First-principles data

compound; symmetry; case; functional; remark; result; measured
Be1 I2; I4_1/acd; -; AM05; it relaxed far from the starting structure; calculated band gap 4.23 eV; -
Pb3Zr2TiO9; P3m1; -; r2SCAN; -; bulk modulus 129 GPa; -
Ca2 Ga1 Pt7 Si3; I-4m2; -; r2SCAN; -; states at the Fermi level 0.23 per eV per atom; -
CdZn3GeO6; R3m; -; GW (G0W0 from HSE06); -; calculated band gap 1.63 eV; -
In1 N2 S1 Sc4; P-6m2; -; r2SCAN; -; "elastic constant (C11) 245 GPa; elastic constant (C12) 68.5 GPa; elastic constant (C13) 61.3 GPa; elastic constant (C33) 243 GPa; elastic constant (C44) 83.4 GPa"; -
Ca2 Ge1; Pnma; native Ge interstitial, in the growth regime where the defect forms most readily; r²SCAN with HSE06 band edges; -; formation energy with Fermi level in mid gap 1.93 eV; -
I4/mcm Ta5Si3 (110) grown on F-43m ZnTe (110); -; -; r²SCAN+rVV10; -; "shortest distance across 2.69 Å; interface dipole -0.08 eV"; -
Ba1 Ga4 O7; P6_3/m; -; r2SCAN; -; "mean linear thermal expansion (1000 K) 8.1 ppm/K; mean linear thermal expansion (1300 K) 8.2 ppm/K"; -
brownmillerite Ca2Al2O5; -; Cl-on-O substitution, 8c position, (x, y, z) = (0.14, 0.06, 0.48), growth chemical potentials minimizing the defect's E_form; r²SCAN with HSE06 band edges; -; formation energy with Fermi level in mid gap 2.34 eV; -
ordered Mg0.5Cd0.5S; R3m; p-type carriers; HSE06 + SOC; -; "Seebeck coefficient at 600 K (doping 1e+18 per cm³) 682 μV/K; Seebeck coefficient at 600 K (doping 1e+19 per cm³) 484 μV/K; Seebeck coefficient at 600 K (doping 1e+20 per cm³) 290 μV/K; Seebeck coefficient at 600 K (doping 1e+21 per cm³) 116 μV/K"; -
Ho2Sn2O7; Fd-3m; -; r²SCAN+rVV10; -; "density-of-states mass of the electrons 0.35 mₑ; density-of-states mass of the holes 4.46 mₑ; electrons' least distance to the next band, among the states near their edge 1.70 eV; electron mass in the lightest direction 0.36 mₑ; electron mass in the heaviest direction 0.36 mₑ; distance from the electrons' edge to the other spin's 0.00 eV"; -
Ga2 Pt1 Sc8; C2/m; -; r2SCAN; -; "interband ε2 (3 eV) 10; interband ε2 (5 eV) 6.6"; -
Cr1 Pd2 Se2; Ibam; -; r2SCAN; -; "mean Bader charge (Pd) 0.03 e; mean Bader charge (Cr) 0.94 e; mean Bader charge (Se) -0.50 e"; -
Sr4MgTe5; I4/mmm; -; PET-OMat-S (machine-learned potential); without LO-TO splitting; highest zone-center phonon 185 cm-1; -
Cu1 Ni1 Pt2; P4/mmm; -; r2SCAN; -; bulk modulus 223 GPa; -
MgMnRhPt; F-43m; -; HSEsol; -; bulk modulus 159 GPa; -
Ga2AlAsTe3; Cm; (010) surface, 10.2 Å film; HSE03; -; surface electron affinity 4.06 eV; -
Ca1 O10 S3; P2_1/c; -; r2SCAN; -; electron effective mass 1.00 m_e; -
ordered HgSe0.8S0.2; R3m; p-type carriers; r²SCAN + SOC; The undoped crystal's own electrons and holes change the coefficient by 10 μV/K or more up to 10¹⁹ per cm³ at 300 K, up to 10²⁰ at 600 K and up to 10²⁰ at 900 K, and the second set's often at heavier doping and lower temperature too. Those values, of which some even have their sign reversed, hang on the overlap, and on giving electrons and holes the same relaxation time. r2SCAN can close a real gap; "Seebeck coefficient at 300 K (doping 1e+18 per cm³) -56 μV/K; Seebeck coefficient at 300 K (doping 1e+19 per cm³) 54 μV/K; Seebeck coefficient at 300 K (doping 1e+20 per cm³) 104 μV/K; Seebeck coefficient at 300 K (doping 1e+21 per cm³) 50 μV/K"; -
In1 O8 Rb1 W2; P-3m1; conduction electrons; r²SCAN + SOC; The electrons are so heavy that they may hop rather than move in bands, which the calculation assumes; "Seebeck coefficient at 900 K (doping 1e+18 per cm³) -803 μV/K; Seebeck coefficient at 900 K (doping 1e+19 per cm³) -605 μV/K; Seebeck coefficient at 900 K (doping 1e+20 per cm³) -406 μV/K; Seebeck coefficient at 900 K (doping 1e+21 per cm³) -202 μV/K"; -
amorphous Al-Hf-O-N (cation ratio Al:Hf = 55:45, N/(N+O) = 0.42); -; -; r²SCAN+rVV10; "a learned potential made the glass; this method failed its lab check; its conductivities tend to be low"; Allen-Feldman thermal conductivity (600 K) 1.03 W/(m K); -
CuF2·2H2O; C2/m; -; r²SCAN+rVV10; -; "nearest neighbours (O–H) 0.98 Å; nearest neighbours (H–F) 1.64 Å; nearest neighbours (Cu–F) 1.91 Å"; -
M-type LuTaO4; C2/c; at 300 K; r2SCAN; -; "lattice thermal conductivity (a) 6.8 W/(m K); lattice thermal conductivity (b) 4.3 W/(m K); lattice thermal conductivity (c) 6.6 W/(m K)"; -
Na4Np3ZrS8; R-3m; -; r2SCAN; -; magnetic moment 0.00 μB/atom; -
S5 Te1 Zn6; Cm; -; HSE06; -; "shortest distance from Zn to its first shell of neighbours 2.318 Å; longest distance from Zn to its first shell of neighbours 2.596 Å"; -
MgZn7Se8; F-43m; -; r2SCAN; -; distance to the next valence band 0.00 eV; -
Y8BTe4S3; R-3m; -; r²SCAN+rVV10; -; "colour CIELAB (L*) 61; colour CIELAB (a*) 9; colour CIELAB (b*) 5; colour CIELAB (C*) 10"; -
CdZn3W4O16; P2; -; PBEsol; -; bulk modulus 147 GPa; -
Mn2 P1; I4/mcm; under +1.2% shear between [001] and [110]; r2SCAN; -; calculated band gap 0.00 eV; unstrained Mn2 P1 (P-62m): band gap = 0 eV (a metal, no gap)
V12CrSi3; Pmmm; (100) surface, ending in V4Si2 over 2 V and, on the other side, ending in 2 V over V4CrSi; r2SCAN; -; "mean surface energy 2.57 J/m²; mean tensile surface stress averaged over directions 2.2 N/m"; -
RbTaO3; R-3; -; r2SCAN; -; lowest optical phonon at the zone centre (negative if imaginary) 82.79 cm⁻¹; -
Br8 Mn2 Rb3; R-3m; -; r²SCAN+U+rVV10; -; "nearest neighbours (Mn–Br) 2.45 Å; nearest neighbours (Rb–Br) 3.28 Å"; -